DFT results

intermetallic NiPd2Sn8 (space group P-1) / r2SCAN / electrons per atom (filled shells, Sn 5p): 2.4 / band centre from the Fermi level (filled shells, Sn 5p): -3.17 eV
MnP4 (space group Cc) / r2SCAN / mean phonon frequency (Mn): 308 cm-1 / mean phonon frequency (P): 352 cm-1
intermetallic Fe5Sn7 (space group I4mm) / PBEsol+DMFT / largest lasting moment of a d shell in the paramagnet: 1.656 μB / largest instantaneous moment of a d shell: 2.244 μB
ordered Al0.5Ga0.5PO4 (space group Cm) / PBEsol (remark: doubtful: two programs disagree under PBEsol) / volume: 11.3 Å³/atom
Ni2LuB2C (space group I4/mmm) / r²SCAN+D4 / elastic constant C33: 342 GPa / elastic constant C44: 62.9 GPa / elastic constant C66: 161 GPa [observed: C33 = 306.8 GPa (77 K, ultrasonic phase method), C44 = 59.7 GPa (77 K, ultrasonic phase method), C66 = 157.1 GPa (77 K, ultrasonic phase method)]
Fr2Pd3US6 (space group Fmmm) / r²SCAN+rVV10 / density: 6.17 g/cm³ / formation energy with spin-orbit coupling: -1.129 eV/atom
intermetallic ScMgAu4Al2 (space group R-3m) / r2SCAN / volume: 17.1 Å³/atom
Fe2Ca3Si3O12 (space group Ia-3d) / r²SCAN+D3 / isotropic shear modulus: 88.8 GPa / isotropic Young's modulus: 224 GPa / isotropic Poisson's ratio: 0.264 / elastic constant C11: 289 GPa / elastic constant C12: 92.8 GPa / elastic constant C13: 92.8 GPa [observed: shear modulus = 90 GPa (andradite, garnet, single crystal, 298 K, 96 mol% andradite), C11 = 289 GPa (andradite, garnet, single crystal, 298 K, 96 mol% andradite), C12 = 92 GPa (andradite, garnet, single crystal, 298 K, 96 mol% andradite)]
barium thulium sulfide BaTm2S4 (space group Pnma), (1 0 0) surface plane, terminated by Ba over S / r²SCAN+rVV10 (remark: 4f levels left out) / tensile surface stress averaged over directions: -0.1 N/m
Hf2ON2 (space group C2/c) / r2SCAN / electron effective mass: 1.90 m_e
KTaO3 (space group Pm-3m), +1% uniaxial strain along [110] / WC / theoretical smallest direct gap: 2.689 eV [observed: unstrained KTaO3 (Pm-3m): smallest direct gap = 4.35 eV (single crystal, spectroscopic ellipsometry)]
ordered Sn1.5Ge0.5Pb5 (space group R3m) / PET-MAD-S 1.6 (machine-learned potential) / lowest optical phonon at the zone centre (negative if imaginary): 10.65 cm⁻¹
SnGa2Pt2RhY3 (space group Amm2) / r2SCAN / reflectance (450 nm): 48 % / reflectance (550 nm): 49 % / reflectance (633 nm): 45 % / reflectance (650 nm): 44 %
I41/amd YSi2 (103) on top of R-3m YOF (0001) / r²SCAN+rVV10 with HSE06 band edges (remark: this method failed a lab check: a barrier's change between two metals on one substrate) / electron barrier: 2.73 eV / hole barrier: 3.93 eV
Rb5LaO4 (space group Pmmn) / r²SCAN+rVV10 / hole mass (along c): 2.8 m_e / hole mass (along a): 4.0 m_e / hole mass (along b): 4.7 m_e
bismuth cobalt oxide Bi3CoO6 (space group Cmc21) / r²SCAN+U / magnetic moment: 0.00 μB/atom
intermetallic Na26Mg26RhBi25 (space group P4), ISPIN = 1 / r²SCAN+rVV10 / volume: 28.4 Å³/atom
BiAgOSe (space group P4/nmm) / rVV10 / volume: 19.9 Å³/atom
dittmarite-type KMnPO4·H2O / HSE06 / theoretical band gap: 5.10 eV
La6Si2Te3S (space group C2/m) / r²SCAN+rVV10 / plasma frequency: 3.06 eV / rms Fermi velocity: 5.37 ×10⁵ m/s / resistivity times mean free path: 29.4 ×10⁻¹⁶ Ω m² / lowest plasma frequency: 2.60 eV / highest plasma frequency: 3.33 eV / resistivity times mean free path along best axis: 25.0 ×10⁻¹⁶ Ω m²
magnesium indium bromide MgInBr3 (space group Pnma), (0 0 1) surface plane, 7.6-Å-thick slab / r2SCAN / mean distance to the nearest neighbour: 2.726 Å / distance between the film's outermost nuclei: 6.458 Å / shortest distance between two atoms: 2.617 Å
SrIr4Zn8 (space group I4/mmm) / r2SCAN / states at the Fermi level per eV per atom of its element (Sr 4d): 0.34 / states at the Fermi level per eV per atom of its element (Ir 5d): 0.54 / states at the Fermi level per eV per atom of its element (Zn 3d): 0.014
LaTe2 (space group P4/nmm), (100) surface, ending in LaTe2 over LaTe2 / r²SCAN+rVV10 / surface energy: 0.82 J/m2
intermetallic Sc6MnRu5 (space group Immm) / r2SCAN / states at the Fermi level per eV per atom of its element (Sc 3d): 0.51 / states at the Fermi level per eV per atom of its element (Mn 3d): 0.44 / states at the Fermi level per eV per atom of its element (Ru 4d): 0.36